Calculated properties

Within r²SCAN, a GaSiO3(10-10) slab (space group P-31m, No. 162) is found to have a specific surface energy of 1.4 J/m².
Within r²SCAN, La2Pt3Al4Si2 (space group Cmmm, No. 65) is found to have a shear modulus μ of 49.2 GPa, a modulus of elasticity of 130 GPa, a Poisson's ratio (μ) of 0.32, a mass per unit volume of 7.96 g/cm^3, a hydrostatic bulk modulus of 119 GPa and a universal anisotropy of 0.09.
Sm2Cu2In (space group P4/mbm) was studied in r²SCAN, where its wavelength of the reflectance dip equals 440 nm and its reflectance R(λ_dip) equals 45 %.
CaLaMn2O6 (space group Pmn21, No. 31) was studied in r2SCAN+U, where its partial DOS of Ca 3d states at E_F per eV and Ca atom equals 0.006, its partial DOS of La 5d states at E_F per eV and La atom equals 0.007, its partial DOS of La 4f states at E_F per eV and La atom equals 0.003, its partial DOS of Mn 3d states at E_F per eV and Mn atom equals 0.36 and its partial DOS of O 2p states at E_F per eV and O atom equals 0.079.
Ag2PtF8 (space group C2/m) was studied in r2SCAN and HSE06, where its highest LO frequency of the IR-active modes equals 613 cm^-1.
KAgO (space group I4/mmm, No. 139) was studied in r2SCAN shifted to the HSE06 gap, where its energy at which direct absorption first reaches 1 per micrometre equals 3.06 eV, its theoretical absorption threshold measured from the band-gap energy equals 0.12 eV, its energy at which direct absorption first reaches 10 per micrometre equals 3.99 eV, its direct absorption coefficient at 589 nm equals 0.00 per μm and its ideal solar conversion efficiency of a 0.5 micron thick PV cell without phonon-assisted absorption equals 3.5 %.
Ba3WO6 (space group P-1) was studied in r²SCAN, where its Ba 5p electron count per atom (filled states) equals 5.9, its barycentre of the filled part of the Ba 5p band referenced to the valence band edge E_v equals -10.76 eV, its W 5d electron count per atom (filled states) equals 3.1, its barycentre of the filled part of the W 5d band referenced to the valence band edge E_v equals -3.72 eV, its O 2p electron count per atom (filled states) equals 5.2 and its barycentre of the filled part of the O 2p band referenced to the valence band edge E_v equals -1.74 eV.
nitrogen (N) (space group P-1, No. 2) (uniaxially strained by -0.75% along [010]) was studied in PBEsol+D3, where its theoretical min. direct gap equals 6.899 eV. Measurements on N2 (Pa-3) find an optical gap of 8.5 eV (film, 6 K, VUV absorption).
Within r2SCAN+rVV10, amorphous aluminum silicon oxide (Si/(Al+Si) = 0.18) (remark: a learned potential made the glass) is found to have a dens. of 3.05 g/cm^3.
Ca3Ni2Cu2P4 (space group P-3m1, No. 164) was studied in r²SCAN, where its bare Drude plasma energy equals 3.44 eV, its lowest principal unscreened plasma frequency equals 0.38 eV, its lowest volume plasmon energy E_p equals 16.24 eV, its total solar absorptance of an opaque surface equals 56 %, its visible light transmittance of a 10 nm film equals 44 % and its width of the photon-energy range with hyperbolic dispersion equals 0.51 eV.
Ba3Sr (space group Immm, No. 71) was studied in r²SCAN, where its E_coh equals 1.99 eV/atom and its mass per unit volume equals 3.23 g/cm^3.
Hf5CuPb3 (space group P63/mcm) was studied in r²SCAN, where its partial DOS of Hf 5d states at E_F per eV and Hf atom equals 1.03, its partial DOS of Cu 3d states at E_F per eV and Cu atom equals 0.11, its partial DOS of Pb 6s states at E_F per eV and Pb atom equals 0.013 and its partial DOS of Pb 6p states at E_F per eV and Pb atom equals 0.11.
ScCo2Si2 (space group I4/mmm) (elements: metals) was studied in r²SCAN, where its lowest antisite pair formation energy equals 2.87 eV.
Ti5AgSn3 (space group P63/mcm, No. 193) was studied in r²SCAN, where its magnetization M equals 0.2 μ_B/atom.
Within r2SCAN+U, LiGe2MoO6 (space group C2/c, No. 15) is found to have an electron effective mass in a direction tilted 3 degrees from the perpendicular to the ab plane of 0.46 mₑ, an electron effective mass along a direction 3° from [100] of 0.49 mₑ and an electron effective mass along the b axis of 0.50 mₑ.
Electron carriers in Sr2CaPN (space group P4/mmm, No. 123) was studied in HSE06 + spin-orbit coupling, where its (S²σ/τ)_max at T = 300 K subject to abs(S) ≥ 100 μV/K equals 2.0 ×10¹⁰ W/(m K² s), its (S²σ/τ)_max at T = 600 K subject to abs(S) ≥ 100 μV/K equals 5.6 ×10¹⁰ W/(m K² s) and its (S²σ/τ)_max at T = 900 K subject to abs(S) ≥ 100 μV/K equals 18 ×10¹⁰ W/(m K² s).
La2NiIr4Si3 (space group P-4m2) was studied in r²SCAN, where its worst-axis resistivity scaling figure of merit ρ_0 × λ equals 138 ×10⁻¹⁶ Ω m².
Ga3Al2P2As3 (space group C2, No. 5) was studied in PBEsol, where its bulk elastic modulus equals 76 GPa.
Interstitial Cr in 2H-WSe2 (space group P63/mmc) (in the growth that favours it most) was studied in r2SCAN+rVV10 with HSE06 band edges (remark: further charges may be stable), where its formation energy E_f of the defect with charge +2 for a Fermi level at the top of the valence band equals 1.88 eV and its formation energy E_f of the defect with charge +1 for a Fermi level at the top of the valence band equals 1.90 eV.
In2AlF6 (space group C2/m, No. 12) was studied in PBEsol, where its average volume per atom equals 14 Å3/atom.
Fe3Rh2Pt3 (space group Immm, No. 71) was studied in r²SCAN, where its 11 component of the elastic stiffness tensor in Voigt notation equals 306 GPa, its 12 component of the elastic stiffness tensor in Voigt notation equals 197 GPa, its 13 component of the elastic stiffness tensor in Voigt notation equals 190 GPa, its 22 component of the elastic stiffness tensor in Voigt notation equals 288 GPa, its 23 component of the elastic stiffness tensor in Voigt notation equals 166 GPa and its 33 component of the elastic stiffness tensor in Voigt notation equals 288 GPa.
Within r2SCAN+rVV10, a MgAg (100)/NbP (001) junction is found to have a minimum distance across the interface d_min of 2.78 Å and a Φ(MgAg) − Φ(NbP) of -0.0404 eV.
Within HSE06, RbTlCuCl4 (space group P21/m, No. 11) is found to have a theoretical E_g^dir of 2.21 eV and a theoretical fundamental gap including spin–orbit effects of 2.14 eV.
Within r²SCAN, WCoP8 (space group P-31c) is found to have a partial DOS of W 5d states at E_F per eV and W atom of 0.40, a partial DOS of Co 3d states at E_F per eV and Co atom of 0.48 and a partial DOS of P 3p states at E_F per eV and P atom of 0.25.
Within r²SCAN, a La2TiO5(210) slab (space group Pnma, No. 62) (O termination above 2 O) is found to have a specific surface energy of 0.7 J/m².
ErAsO4 (space group I41/amd, No. 141) was studied in r²SCAN, where its energy separation ΔE to the next valence band equals 0.03 eV.
LaCe2UO8 (space group Pmmm, No. 47) was studied in HSE06, where its theoretical E_g^dir equals 2.26 eV.
Within r2SCAN+rVV10, IST (In3SbTe2) (space group I4/mmm, No. 139) is found to have a partial DOS of In 5s states at E_F per eV and In atom of 0.19, a partial DOS of In 5p states at E_F per eV and In atom of 0.15, a partial DOS of Sb 5s states at E_F per eV and Sb atom of 0.020, a partial DOS of Sb 5p states at E_F per eV and Sb atom of 0.26, a partial DOS of Te 5s states at E_F per eV and Te atom of 0.020 and a partial DOS of Te 5p states at E_F per eV and Te atom of 0.19.
Within r2SCAN+rVV10 with HSE06 band edges, S at the Br position in indium(III) bromide (InBr3) (space group R-3, No. 148) is found to have a PL FWHM (300 K, electron capture, initial charge 0) of 0.44 eV.
YNi6Zn6 (space group Immm, No. 71) was studied in r²SCAN, where its partial DOS of Y 4d states at E_F per eV and Y atom equals 0.71, its partial DOS of Ni 3d states at E_F per eV and Ni atom equals 0.52 and its partial DOS of Zn 3d states at E_F per eV and Zn atom equals 0.012.
Sr2PtCu (space group P63/mmc, No. 194) ((0001) biaxial strain, ε = +1.5%) was studied in r²SCAN, where its a equals 4.429 Å, its lattice constant c equals 15.51 Å, its mass per unit volume equals 5.471 g/cm^3, its ⟨d_NN⟩ equals 2.872 Å, its shortest Pt nearest-neighbour distance equals 2.557 Å and its longest Pt bond length in the first coordination shell equals 2.557 Å.
Within r2SCAN with HSE06 band edges, YGa in contact with AlGaN2 (10-10) (remark: this method failed its lab check) is found to have a Schottky barrier to the conduction band of 1.92 eV and a Schottky barrier to the valence band of 2.27 eV.